MnSe2O5(001) surface (C2/c), thickness t = 5.1 Å
functional: PBEsol+DMFT
largest lasting moment of a d shell in the paramagnet: 4.859 μB
largest instantaneous moment of a d shell: 4.874 μB

TiNb2Sb (P4_2/mmc)
functional: r²SCAN
remark: metallic, and in good metals electrons carry most of the heat
bulk over shear modulus: 3.76
longitudinal sound speed: 5.19 km/s
transverse sound speed: 2.30 km/s
mean sound speed: 2.59 km/s
Debye temperature: 294 K
minimum lattice thermal conductivity: 0.79 W/(m K)

chalcopyrite CdGeAs2 (I-42d), on the r2SCAN+rVV10 structure
functional: AFQMC
remark: in a supercell of 8 atoms, carried to the infinite crystal by the RPA
volume: 24.9 Å³ per atom

ZnMnSiO4 (R-3), neutral O vacancy
functional: r2SCAN+U
change of the net moment by a vacancy: 0.00 μB

MgC20N2F28 (P-1)
functional: r2SCAN+rVV10 shifted to the HSE06 gap
refractive index at 589 nm (at 31° from c): 1.45
refractive index at 589 nm (at 45° from a): 1.63
refractive index at 589 nm (at 47° from b): 1.69

ZnO (zinc oxide) (P3m1)
functional: GGA-PBEsol
lowest optical phonon at the zone centre (negative if imaginary): 48.18 cm⁻¹
mean lattice thermal conductivity at 300 K: 33.65 W/(m K)
lattice thermal conductivity across the c axis at 300 K: 35.73 W/(m K)
mean lattice thermal conductivity at 300 K with a single isotope of each element: 36.90 W/(m K)
experiment: ZnO (wurtzite, P63mc): thermal conductivity 60 W/(m K) (300 K), thermal conductivity 60 W/(m K) (in the basal plane)

MnSi4 (Im-3m), in the MnGe4 lattice
functional: OFR2
net moment: 0.55 μB per atom

U2O5 (diuranium pentoxide) (C2/c)
functional: r2SCAN+U
mean electron mass: 2.90 electron masses

MoO3-II (P21/m), -0.5% biaxial strain in the (001) plane
functional: M06
calculated band gap: 4.03 eV
experiment: unstrained MoO3 (orthorhombic alpha-MoO3, Pnma): band gap 3.2 eV

ordered In0.125Ga0.25Al0.625As (Cm), substitutional Tl on the Al site (site 1 of 5), site fraction 1/10
functional: PET-OMAD-S+D3(BJ) (machine-learned potential)
substitution energy: 1.31 eV

SrSnO3 (strontium stannate) (Imma), valence-band holes
functional: HSE06 + SOC
Seebeck coefficient at 600 K (doping 1e+18 per cm³): 778 μV/K
Seebeck coefficient at 600 K (doping 1e+19 per cm³): 580 μV/K
Seebeck coefficient at 600 K (doping 1e+20 per cm³): 382 μV/K
Seebeck coefficient at 600 K (doping 1e+21 per cm³): 188 μV/K

MoZn7 (Fm-3m)
functional: HSE06 + SOC
undoped conductivity over relaxation time (300 K): 460 ×10¹⁸ per Ω m s
undoped conductivity over relaxation time (600 K): 460 ×10¹⁸ per Ω m s
undoped conductivity over relaxation time (900 K): 460 ×10¹⁸ per Ω m s

OsSbS (Pbca)
functional: r2SCAN+rVV10
volume: 18.2 Å³ per atom

FeCN3H6S2 (P2_1/c)
functional: the RPA on the spins' coupling (on r2SCAN+U's orbitals)
lead of parallel spins by the RPA: -575 meV per magnetic atom

V2FePt3 (Cmmm)
functional: r²SCAN
plasma frequency: 3.49 eV
rms Fermi velocity: 3.35 ×10⁵ m/s
resistivity times mean free path: 14.7 ×10⁻¹⁶ Ω m²
lowest plasma frequency: 2.20 eV
highest plasma frequency: 4.38 eV
resistivity times mean free path along best axis: 9.31 ×10⁻¹⁶ Ω m²

Au2AgAlTe4 (I-42m), neutral Te vacancy, 32 atoms per supercell, pure elements as reference
functional: GGA-PBEsol
defect formation energy: 1.22 eV

HfS (P63/mmc)
functional: LAK
energy of formation: -1.42 eV per atom

AgAlSe2 (silver aluminum selenide) (P3m1)
functional: r²SCAN
electrons per atom (filled shells, Ag 4d): 9.9
band centre from the valence band top (filled shells, Ag 4d): -3.33 eV
electrons per atom (filled shells, Al 3p): 1.7
electrons per atom (filled shells, Se 4p): 4.7
band centre from the valence band top (filled shells, Se 4p): -2.74 eV

Ta3W3B4 (Amm2)
functional: r²SCAN
states at the Fermi level: 0.31 per eV per atom

tetragonal CoPt (001) covered by cubic MgPd (110), fit 4
functional: r2SCAN+rVV10
work of separation: 3.51 J/m²
shortest distance across: 2.64 Å
contact potential: -1.10 eV

low quartz (silica), defect pair of substitutional C on the Si site and substitutional Ga on the Si site
functional: HSE
remark: the host may rearrange around C_Si–Ga_Si(+1)
net spin moment (charge +1): 2 μB

KSr2PbCuO4 (P-1)
functional: r²SCAN
density: 5.57 g/cm³
energy above competing phases: 92 meV/atom
cohesive energy: 4.40 eV/atom

WRh2Cu (Pmmm)
functional: PET-MAD-S 1.6 (machine-learned potential)
lowest optical phonon at the zone centre (negative if imaginary): 98.41 cm⁻¹

Y3Mg3Ir2Zn (P-62m)
functional: r²SCAN
unscreened plasma energy of free electrons: 3.59 eV
least unscreened plasma energy over polarisations: 2.78 eV
lowest plasmon: 13.49 eV
plasmonic quality −ε1/ε2 at 633 nm: 0.38
sunlight absorbed by an opaque piece: 36 %
daylight through a 10 nm film: 23 %